Computed values

In the lab, unstrained Sn (Fd-3m) shows a volume of 34.19 Å³/atom (diffraction).
Q: What does SevenNet-l3i5 (machine-learned potential) give for gray tin (tin) (-1.2% biaxial strain in the (111) plane)?
A: The volume is 37 Å³ per atom.